Simulation summary

Within DFT-r2SCAN, a (112)-oriented Sr₇GeN₆ surface (Pbcn, orthorhombic) (outermost layer 2 Sr (out of Sr₃N), subsurface SrN (out of Sr₃N) and Sr, from the bulk band edges) is found to have a surface ionization energy of 2.13 eV.
Within r²SCAN+rVV10 and r²SCAN, Cu₃TaTe₃Se (R3m, rhombohedral) (remark: signs depend on the cell's orientation) is found to have a piezoelectric stress constant (e15) of 0.08 C m⁻², a piezoelectric stress constant (e22) of 0.06 C m⁻², a piezoelectric stress constant (e31) of 0.02 C m⁻² and a piezoelectric stress constant (e33) of -0.18 C m⁻².
Within r²SCAN+rVV10, Sr₅Si₂As₆ (Pbam, orthorhombic) is found to have an E_above_hull of 49 meV per atom, an atomisation energy per atom of 3.96 eV atom⁻¹ and a theoretical density of 4.51 g/cc.
MoWGe₂Si₂ (Cmmm, orthorhombic) was studied in DFT-PBEsol, where its electron-phonon resistivity at 300 K equals 17.8 μΩ-cm.
BaLa₂Cr₂O₇ (I4/mmm, tetragonal) was studied in r²SCAN+U, where its rms atomic displacement of barium per Cartesian direction at 0 K equals 0.033 angstrom, its rms atomic displacement of lanthanum per Cartesian direction at 0 K equals 0.032 angstrom, its rms atomic displacement of chromium per Cartesian direction at 0 K equals 0.035 angstrom and its rms atomic displacement of oxygen per Cartesian direction at 0 K equals 0.058 angstrom.
Y₆InSe₅ (C2/m, monoclinic) was studied in r²SCAN+rVV10, where its real part of the dielectric constant at a wavelength of 633 nm equals 0.50 and its imaginary part of the dielectric function at 633 nm equals 9.7.
Within DFT-r2SCAN, Y₁₀In₃Sn₃ (P6̄2m, hexagonal) is found to have a net magnetization of 0.017 T and a spin polarization of the density of states at the Fermi level of 7 %.
A lattice vacancy neighboring a Li interstitial defect in diamond-cubic Ge was studied in DFT-r2SCAN (remark: the atom fills the vacancy), where its double acceptor level (−1/−2) above E_v equals 0.22 eV and its triple acceptor level (−2/−3) above E_v equals 0.35 eV.
Rb₄ZnF₆ (R3̄c, rhombohedral) was studied in r²SCAN shifted to the HSE06 gap, where its index of refraction at 589 nm for light polarized perpendicular to the c-axis equals 1.45 and its refractive index along the c axis at 589 nm equals 1.46.
Within r²SCAN+rVV10, the 1L Bi₂Te₃/RuAl(110) interface (remark: the sheet didn't stay whole) is found to have a rigid work of separation of 2.08 J m-2, a vertical distance between the monolayer and the surface of 2.36 angstrom, a WF of the contact of 4.78 eV and a change in E_vac after adding the 2D layer of -0.0466 eV.
Within r²SCAN+rVV10, Ag₃TaSe₂S₂ (Cmm2, orthorhombic) (at 300 kelvin) is found to have a frequency at which the normalised accumulated lattice thermal conductivity reaches 50% of 20 cm^-1 and a frequency at which the normalised accumulated lattice thermal conductivity reaches 90% of 46 cm^-1.
As measured, AgGaS2 (I-42d) has a C33 of 75.8 GPa (tetragonal, single crystal, 298 K), a C44 of 24.1 GPa (tetragonal, single crystal, 298 K) and a C66 of 30.8 GPa (tetragonal, single crystal, 298 K). tetragonal AgGaS₂ was studied in revPBE+D3, where its elastic constant C33 equals 73.5 GPa, its elastic constant C44 equals 5.2 GPa and its elastic constant C66 equals 29.6 GPa.
Mg₃Zn₃GeO₈ (C2/m, monoclinic) was studied in r²SCAN+D3(BJ)-ATM, where its enthalpy of formation equals -2.22 eV atom⁻¹.
FeMn (Pm3̄m, cubic) was studied in revTPSS (remark: doubtful: it includes the strain energy of another functional's geometry), where its enthalpy of formation equals 0.16 eV atom⁻¹.
Y5Rh2Ga (I4/mcm) was studied in DFT-r2SCAN, where its ω_p equals 2.36 eV, its r.m.s. Fermi speed equals 2.56 ×10⁵ m/s, its resistivity–mean free path product (ρλ) equals 24.3 ×10⁻¹⁶ Ω m², its minimum plasma frequency equals 2.20 eV, its largest intraband plasma frequency equals 2.65 eV and its product of resistivity and electron mean free path along the most favourable axis equals 19.4 ×10⁻¹⁶ Ω m².
K₂Ni₂ZrS₄ (P1̄, triclinic) was studied in DFT-r2SCAN, where its average Bader charge of K equals 0.80 e, its average Bader charge of Ni equals 0.45 e, its average Bader charge of Zr equals 2.12 e and its average Bader charge of S equals -1.16 e.
Within DFT-r2SCAN, the (011) surface of orthorhombic CrVO4 (Cmcm) is found to have a surface ionization energy of 6.76 eV.
Within DFT-PBEsol, MgCN₂ (R3̄m, rhombohedral) (ε_biax = -1% in the (112̄0) plane) is found to have a volume of 10.7 A^3/atom.
Within DFT-r2SCAN, BaSc₄O₆ (Cmcm, orthorhombic) is found to have an interband ε_2 at 3 eV of 0.53 and an interband ε_2 at 5 eV of 0.87.
Gd12AsO17 (P31m) was studied in DFT-PBEsol, where its unit-cell edge length a equals 6.549 angstrom and its c-axis length equals 11.89 angstrom.
Ti4MnMoNi2 (P4/mmm) was studied in SevenNet-l3i5 (machine-learned potential), where its incompressibility equals 179 GPa.
Within r²SCAN + spin-orbit coupling, FrSc(SeO4)2 (P-3) is found to have a spin splitting of the valence band of 0.00 meV, a VB spin-splitting coefficient α of 0.00 eV Å, a conduction-band spin splitting of 0.00 meV and a spin-splitting strength α in the conduction band of 0.00 eV Å.
Holes in NdPdAs (P63/mmc) was studied in DFT-HSE06, where its (PF/τ)_max (300 K) equals 1.5 ×10¹⁰ W/(m K² s), its (PF/τ)_max (600 K) equals 4.5 ×10¹⁰ W/(m K² s) and its (PF/τ)_max (900 K) equals 7.3 ×10¹⁰ W/(m K² s).
Within r²SCAN+rVV10 with HSE06 band edges, an O vacancy defect in HTeO₃ (Pna2₁, orthorhombic) (4a position, fractional coordinates 0.15, 0.84, 0.22, equilibrated with the crystal's decomposition phases) (remark: further charges may be stable) is found to have a defect formation enthalpy with the Fermi energy at midgap of 0.54 eV.
Within DFT-HSE06, CdBeSSe (Pmn21) is found to have a theoretical E_g of 3.00 eV.
Experiment gives Cs3ZnBr5 (I4/mcm) a refractive index of 1.682 (at 589 nm, least principal value). Cs₃ZnBr₅ (I4/mcm, tetragonal) was studied in r²SCAN and r²SCAN+rVV10, where its ε_inf equals 2.87, its ionic contribution to the dielectric constant equals 2.87, its refractive index equals 1.69, its birefringence δ equals 0.006, its sub-bandgap reflectance equals 0.067 and its optical polarizability equals 31.1 Å³ per formula unit.
CdHg₃ZnTe₅ (R3m, rhombohedral) was studied in DFT-HSE06, where its theoretical E_g equals 0.41 eV.
YBi₂O₄Br (P4/mmm, tetragonal) (at 300 kelvin) was studied in DFT-r2SCAN, where its median group velocity of heat-carrying phonons along the direction of highest thermal conductivity equals 2.0 km s⁻¹ and its median lifetime of heat-carrying phonons along the direction of highest thermal conductivity equals 15 ps.
Within r²SCAN+rVV10, C₁₂H₁₆N₂O₄S (C2, monoclinic) is found to have a V_zz at the S nucleus of 0.38 ×10²¹ V/m², an EFG asymmetry (S) of 0.26, a magnitude of e²qQ/h at the S site of 0.642 MHz and a highest-frequency S NQR line of 0.325 MHz.
Electron carriers in Ca₃MoO₆ (P2₁/c, monoclinic) was studied in HSE06 + spin-orbit coupling, where its S at carrier concentration 1e+18 cm⁻³ and T = 600 K equals -703 μV/K, its S at carrier concentration 1e+19 cm⁻³ and T = 600 K equals -505 μV/K, its S at carrier concentration 1e+20 cm⁻³ and T = 600 K equals -314 μV/K and its S at carrier concentration 1e+21 cm⁻³ and T = 600 K equals -151 μV/K.
Within r²SCAN+U, Sr₂NiNbO₆ (I4/m, tetragonal) is found to have a theoretical density of 5.82 g/cc.
PdSbO₄ (P2/c, monoclinic) was studied in DFT-HSE06, where its theoretical E_g equals 1.28 eV.